Simulation summary

compound  space group  measured  theory  result
LiAgAl2S4  I-4  -  PBE  formation energy -1.03 eV per atom
CaCl2-type CaBr2  Pnnm  -  AFQMC on cohesion (against r2SCAN+rVV10)  correction by AFQMC to the cohesive energy -0.11 eV per atom
simple cubic As  -  -  r2SCAN  magnetic moment 0.00 μB per atom
CaMg2Bi2  P-3m1  bulk modulus = 37 GPa (synchrotron XRD in a diamond anvil cell)  PBEsol  bulk modulus 38 GPa